Calculated properties

Task: estimate the DFT (r2SCAN) result for Nb$_{12}$Al$_{3}$Sn (space group No. 47).
Answer: states at the Fermi level per eV per atom of its element (Nb 4d) 1.45, states at the Fermi level per eV per atom of its element (Al 3p) 0.44, states at the Fermi level per eV per atom of its element (Sn 5s) 0.031 and states at the Fermi level per eV per atom of its element (Sn 5p) 0.40

Task: estimate the DFT (PBEsol) result for silver niobium oxide (AgNbO$_{3}$) (space group No. 12).
Answer: volume 13 Å³ per atom
As measured, AgNbO3 (Pbcm) has a volume of 12.15 Å³/atom (292 K, diffraction).

Q: What does DFT (r2SCAN) give for the zinc silicate phase III (100) surface?
A: The surface energy is 1.0 J/m².

Task: estimate the rSCAN result for KBaP (space group No. 216) (+2.4% biaxial (110) strain at constant perpendicular cell length).
Answer: calculated band gap 1.2 eV